First-principles data

Task: estimate the PBEsol+DMFT at 600 K with a fixed double counting, paramagnetic result for YFeC in P4_2/mmc (double counting: fixed, bands: pbesol, kelvin: 600).
Answer: charge gap of the paramagnetic DMFT solution 0.0 eV, DFT+DMFT mass enhancement factor 3.80, DMFT Sommerfeld coefficient per mole of formula units 31.3 mJ/(mol K²), largest long-time local moment (z component, paramagnetic DMFT) 1.50 μ_B and largest DMFT instantaneous local moment m_inst along the spin quantisation axis 2.14 μ_B

Task: estimate the DFT (r2SCAN) result for TiMoSb4 in Cm.
Answer: L* 77, CIELAB a* 0.00, yellowness (b*) -1 and C* 1

Task: estimate the r2SCAN+rVV10 result for FrAtBr2 in R-3m.
Answer: ⟨q_Bader⟩(Fr) 0.86 e, ⟨q_Bader⟩(At) 0.26 e and ⟨q_Bader⟩(Br) -0.56 e

Q: What does an estimate of Ce³⁺'s light (PBEsol ΔSCF and a learned potential's force constants) give for Ca2AlO3Br in P4/nmm?
A: The estimated Ce³⁺ Stokes shift is 0.20 eV and the estimated bandwidth of each component of the Ce³⁺ emission doublet at 300 K is 173 meV.

Task: estimate the DFT (r2SCAN) result for Cd2PdPuO6 in C2/m.
Answer: hole effective mass along the b axis 1.7 m_e, effective mass of holes at 4° to the c-axis 4.2 m_e and m* of holes at 4° from the normal to (100) 29 m_e

Task: estimate the r2SCAN+rVV10 result for Ag2HgSiTeS3 in Cm.
Answer: G 15.5 GPa, E 42.1 GPa, transverse contraction ratio 0.36, D_calc 5.84 g/cm^3, modulus of hydrostatic compression 49.9 GPa and universal anisotropy index (5G_V/GR + KV/KR − 6) 0.90

Q: What does r2SCAN+U give for Co4InO8 in Cm?
A: The effective mass of electrons is 0.90 m_e.

Task: estimate the DFT (r2SCAN) result for Zn3Rh3O8 in R-3m (remark: metallic, and in good metals electrons carry most of the heat).
Answer: bulk-to-shear modulus ratio 3.11, longitudinal speed of sound 6.28 km s⁻¹, vt 2.98 km s⁻¹, average elastic wave velocity vm 3.35 km s⁻¹, Debye temperature 450 K and κph,min 1.4 W/(m K)

Q: What does r2SCAN+U give for CsRb2UO4 in C2/m?
A: The average atomic basin volume of cesium from Bader analysis is 32.3 Å^3, the average atomic basin volume of rubidium from Bader analysis is 26.5 Å^3, the average atomic basin volume of uranium from Bader analysis is 16.5 Å^3 and the average atomic basin volume of oxygen from Bader analysis is 16.4 Å^3.

Task: estimate the hybrid DFT (HSE06) result for the complex formed by calcium replacing zirconium and magnesium replacing zirconium in monoclinic ZrO2 in P2_1/c (remark: the host may rearrange around Ca_Zr–Mg_Zr(0); the host may rearrange around Ca_Zr(0)).
Answer: binding energy Eb (Ca_Zr (q = 0) + Mg_Zr (q = 0) → (Ca_Zr-Mg_Zr) (q = 0), isolated defects minus complex) 0.85 eV

Task: estimate the DFT (r2SCAN) result for glassy Se64Ge36 (remark: a learned potential made the glass).
Answer: zero-frequency dielectric constant 9.200

Q: What does PET-OMAD-S (machine-learned potential) give for Ta3NbV2C6 in P3m1?
A: The elastic constant C44 is 200.8 GPa, the Poisson's ratio νH in the Hill approximation is 0.265, the vL (polycrystal) is 6.862 km s⁻¹, the transverse wave speed cT in a polycrystalline solid is 3.878 km s⁻¹ and the θD from the mean sound velocity is 591.2 K.

Q: What does hybrid DFT (HSE06) give for LiCo2P3O10 in P21/m?
A: The largest magnitude of the magnetisation integrated over one Co-centred atomic sphere is 2.65 μ_B.

Task: estimate the DFT (r2SCAN) result for Gd2Bi2O7 in Fd-3m.
Answer: on-site magnetic moment m_Gd 6.88 μ_B and on-site magnetic moment m_Bi -0.06 μ_B

Q: What does DFT (r2SCAN) give for CoNiBe3 in I4mm?
A: The magnetic moment is 0.0 Bohr magnetons per atom.

Task: estimate the DFT (r2SCAN) result for hafnium replacing zirconium (site 2 of 2) in Zr3V2C5 in R-3m (substituted fraction x = 1/12).
Answer: average of the 6 shortest interatomic distances from the doping site 2.293 angstrom